| Crystal | Symmetry | System | Method | Theoretical band gap [eV] | measured |
|---|---|---|---|---|---|
| AuF3 | P6122 | spin polarization neglected | r²SCAN+rVV10 | 2.05 | - |
| Nb4EuSr2O8Te | P21/m | - | DFT-HSE06 | 1.67 | - |
| LiRbCl2 | Cmcm | - | DFT-HSE06 | 6.61 | - |
| ZnGa2S4 | I-42m | - | DFT-r2SCAN | 2.49 | - |
| PbSi3O8 | P2/m | - | r²SCANh | 2.62 | - |
| Mn2Te2Se | R-3m | - | DFT-HSE06 | 0.00 | - |
| 9R-ZnS | - | - | WC | 2.33 | ZnS (sphalerite, F-43m): band gap = 3.54 eV (298 K) |
| ScMgCuTe3 | P21/m | - | DFT-HSE06 | 1.00 | - |
| Pd2CaSiP | I4mm | uniaxial strain ε = -0.5% along [100] | MS0 | 0.00 | - |
| Li2CaNpCl8 | P-1 | - | r²SCAN+rVV10 | 1.71 | - |
| BaB2GeO6 | R-3 | uniaxial strain ε = +1.5% along [0001] | DFT-HSE06 | 6.16 | - |
| Sn2CuMgLa | I-4m2 | - | DFT-r2SCAN | 0.00 | - |
| wurtz-stannite CdLi2GeO4 | - | - | DFT-HSE06 | 4.20 | - |
| Nb2Na3S11 | C2/c | - | DFT (LDA) | 1.10 | - |
| Ga3K3S3Te2Se | P31m | - | DFT-r2SCAN | 0.00 | - |
| VOBr2 | Immm | - | DFT-HSE06 | 1.08 | - |
| CdZnSe2 | Cm | under an applied pressure of 1 GPa | evGW@r²SCAN | 2.25 | CdZnSe2 (alloy, F-43m) at ambient pressure: band gap = 2.1 eV (experimental value quoted from Adachi's 2009 compilation) |
| Ba2LaBiO6 | I4/m | - | DFT-HSE06 | 3.54 | Ba2LaBiO6 (phase not stated): optical gap = 1.77 eV (powder, diffuse reflectance) |
| Al2GeSe | I-42d | - | DD-RSH-CAM | 1.87 | - |
| SnPd4Sc5 | P4/mmm | - | DFT-r2SCAN | 0.00 | - |
| H4CrO2I2 | Pmna | at 2.5 GPa | revM06 | 4.81 | - |
| VNa3B6O13 | P212121 | structure relaxed at the r²SCAN level | PBEsol-1/2 | 4.38 | - |
| GaAl2N3 | P-3m1 | - | DFT-PBEsol | 2.82 | GaAl2N3 (alloy, P63mc): band gap = 4.87 eV (film, optical transmittance and reflectance) |
| BiCrMg2 | P-1 | - | r²SCAN+rVV10 | 0.00 | - |
| InTlSeCl6 | I-4 | uniaxial strain ε = -1.6% along [001] | evGW@r²SCAN | 4.11 | - |
| RbH2I3O9 | P1 | - | DFT-r2SCAN | 3.99 | - |
| YS2 | C2/m | lattice parameters set to LuS2 values | DFT-HSE06 | 2.76 | - |
| Nb2Cu5LiS8 | I-4m2 | - | DFT-HSE06 | 2.62 | - |
| PuRh2Li3S6 | C2/m | - | DFT-HSE06 | 1.68 | - |
| NaAlSeS | Cc | - | DFT-HSE06 | 4.13 | - |
| α-cristobalite GeO2 | P41212 | -1% uniaxial strain along [100] | DD-RSH-CAM | 8.25 | unstrained GeO2 (rutile, P42/mnm): band gap = 4.6 eV (single crystal, spectroscopic ellipsometry) |
| Ca3AsIBr2 | P4/mmm | - | DFT-HSE06 | 2.25 | - |